formula	space group	system	functional	remark	result	lab value
Th3P4-type Th3Sb4	-	conduction-band electrons	r2SCAN + spin-orbit coupling	The undoped crystal's own electrons and holes change the coefficient by 10 μV/K or more up to 10¹⁹ per cm³ at 300 K, up to 10²⁰ at 600 K and up to 10²⁰ at 900 K, and the second set's often at heavier doping and lower temperature too. Those values, of which some even have their sign reversed, hang on the gap, and on giving electrons and holes the same relaxation time. r2SCAN usually makes a gap too narrow. HSE06 gives these bands a gap of 0.07 eV	Seebeck coefficient at 300 K (doping 1e+18 per cm³) -44 μV/K; Seebeck coefficient at 300 K (doping 1e+19 per cm³) -186 μV/K; Seebeck coefficient at 300 K (doping 1e+20 per cm³) -73 μV/K; Seebeck coefficient at 300 K (doping 1e+21 per cm³) -34 μV/K	-
Sc4Pd2PtAg	R-3m	-	r2SCAN	-	resistivity times mean free path along worst axis 12.4 ×10⁻¹⁶ Ω m²	-
Lu3ScH4O4Se4	Cm	-	HSE06	-	calculated band gap 2.88 eV	-
GaPO2Se2	P1	-	PBEsol	-	lowest optical phonon at the zone centre (negative if imaginary) 67.20 cm⁻¹; mean electronic relative permittivity 4.836; long-wavelength refractive index (mean over directions) 2.199	-
Sr2Ag6In	P-3m1	compare: mixture	RPBE	-	band gap in RPBE 0.00 eV	-
ScInSe₂	R3m	praseodymium on the indium site, in the growth that favours it most	r2SCAN+rVV10 with HSE06 band edges	further charges may be stable	formation energy with Fermi level in mid gap 1.28 eV	-
Ba3Bi2MnO9	P-3m1	-	r2SCAN+U	-	field gradient Vzz (Bi) -3.02 ×10²¹ V/m²; field gradient's asymmetry (Bi) 0.59; quadrupole coupling size (Bi) 30.8 MHz; highest NQR line (Bi) 4.98 MHz	-
Bi4TeSO12	C222	-	r2SCAN	-	formation energy -1.28 eV/atom	-
La3Cu4Ga4	Immm	-	r2SCAN	-	electrons per atom (filled shells, La 5d) 2.1; band centre from the Fermi level (filled shells, La 5d) -2.14 eV; electrons per atom (filled shells, La 4f) 0.2; band centre from the Fermi level (filled shells, La 4f) -1.53 eV; electrons per atom (filled shells, Cu 3d) 9.7; band centre from the Fermi level (filled shells, Cu 3d) -3.23 eV	-
KTlSSe	I212121	-	r2SCAN	-	volume 32.1 Å³/atom	-
Y3AlN	Pm-3m	-	LDA	-	density of states within about 0.4 eV of the Fermi level 0.393 states/eV per atom	-
Sr2Pt2O7	Fd-3m	-	r2SCAN	-	states at the Fermi level 0.22 per eV per atom	-
C6H16O4SSn	P-1	-	r2SCAN+rVV10	-	electrons per atom (filled shells, Sn 5s) 1.0; band centre from the valence band top (filled shells, Sn 5s) -5.87 eV; electrons per atom (filled shells, Sn 5p) 1.3; band centre from the valence band top (filled shells, Sn 5p) -4.23 eV; electrons per atom (filled shells, H 1s) 0.7; band centre from the valence band top (filled shells, H 1s) -4.97 eV	-
GaBr2I	C2/m	-	LDA	-	calculated band gap 1.43 eV	-
Sr3B2S6	C2/c	conduction-band electrons	HSE06 + spin-orbit coupling	-	highest power factor over relaxation time (300 K) 12 ×10¹⁰ W/(m K² s); highest power factor over relaxation time (600 K) 20 ×10¹⁰ W/(m K² s); highest power factor over relaxation time (900 K) 25 ×10¹⁰ W/(m K² s)	-
Nb5VRu2	I4/mmm	-	r2SCAN	-	shear modulus 81.9 GPa; Young's modulus 219 GPa; Poisson ratio 0.33; density 9.21 g/cm³; hydrostatic bulk modulus 219 GPa; universal anisotropy index 0.73	-
La3IrC4	C2/m	-	r2SCAN	-	colour CIELAB (L*) 68; colour CIELAB (a*) 9; colour CIELAB (b*) 4; colour CIELAB (C*) 10	-
ordered Ga0.75Al0.25N	Cm	point defect N_{Ga}, site 2a at 0 0 0, in the growth that favours it most	r2SCAN with HSE06 band edges	-	formation energy with Fermi level at valence band top (charge +2) 6.28 eV; formation energy with Fermi level at valence band top (charge +1) 6.89 eV; formation energy with Fermi level at valence band top (charge 0) 8.82 eV; formation energy with Fermi level at valence band top (charge -1) 11.31 eV; formation energy with Fermi level at valence band top (charge -2) 15.18 eV	-
pyrargyrite (Ag3SbS3)	-	-	r2SCAN+rVV10	-	magnetic moment 0.00 μB/atom	-
BaCrAsO6	P312	-	r2SCAN+U	-	electron effective mass 16.00 m_e	-
Na3Sm2TmSe6	C2/m	-	r2SCAN+rVV10 shifted to the HSE06 gap	-	refractive index at 589 nm (perpendicular to the ab plane) 2.42; refractive index at 589 nm (along b) 2.60; refractive index at 589 nm (along a) 2.60	-
laihunite (Fe3Si2O8)	-	-	r2SCAN+U	-	field gradient Vzz (Si) 2.50 ×10²¹ V/m²; field gradient's asymmetry (Si) 0.31	-
YAgGa2Al	I-4m2	-	r2SCAN	-	plasma frequency 4.27 eV; rms Fermi velocity 8.32 ×10⁵ m/s; resistivity times mean free path 23.5 ×10⁻¹⁶ Ω m²; lowest plasma frequency 3.31 eV; highest plasma frequency 4.68 eV; resistivity times mean free path along best axis 20.8 ×10⁻¹⁶ Ω m²	-
monoclinic HfO2	-	N_{O}-N_{O} pair	PBE0	N_O–N_O(+6) may not be converged	transition level above valence band (+6/+4) 0.76 eV	-
LaMg11Ag	C2/m	-	r2SCAN	-	bulk modulus 43 GPa	-
Cs3TaS4	I-43m	-	PET-OMat-S (machine-learned potential)	-	volume 39.2 Å³/atom	Cs3TaS4 (Pnma): volume = 35.46 Å³/atom (153 K, diffraction)
CaLa3Ir2	Ibam	-	r2SCAN	-	field gradient Vzz (Ca) -5.71 ×10²¹ V/m²; field gradient's asymmetry (Ca) 0.01; quadrupole coupling size (Ca) 5.63 MHz; highest NQR line (Ca) 1.21 MHz	-
ordered Cs0.25Na0.25K0.5I	P2/m	-	PBEsol	-	hole mass (harmonic mean over directions) 0.987 m_e; shear modulus (Hill average) 5.73 GPa; Young's modulus (Hill average) 14.88 GPa; Poisson's ratio (Hill average) 0.298; longitudinal speed of sound in a polycrystal 2.386 km/s	-
Ta2RuRh	I4/mmm	99Ru Mössbauer spectrum	r2SCAN	-	isomer shift against Ru metal (Ru) 0.05 mm/s; quadrupole coupling (Ru) 0.08 mm/s; field gradient Vzz (Ru) 1.06 ×10²¹ V/m²; field gradient's asymmetry (Ru) 0.00	-
a-Al2O3	-	substitutional vanadium impurity at the aluminum site, mean over sites	HSE06	this method failed its lab check; a learned potential made the glass	transition level above valence band (+2/+1) 0.93 eV; transition level below conduction band (+2/+1) 4.53 eV; transition level above valence band (+1/0) 2.42 eV; transition level below conduction band (+1/0) 3.04 eV; transition level above valence band (0/-1) 4.70 eV; transition level below conduction band (0/-1) 0.76 eV	-
zinc blende GaAs	-	+2.25% shear strain between [001] and [110]	GFN1-xTB (tight binding)	without LO-TO splitting	highest zone-center phonon 217 cm-1	unstrained GaAs (F-43m): highest zone-centre phonon = 269.1 cm⁻¹ (polycrystal, 295 K, micro-Raman)
Ag3(AsF6)F6	P-1	-	r2SCAN shifted to the HSE06 gap	-	refractive index at long wavelengths 2.28; electronic permittivity 5.21; birefringence at long wavelengths 0.982; birefringence at 589 nm 0.914; onset of direct absorption at 1 per μm 1.68 eV; calculated onset above band gap 0.11 eV	-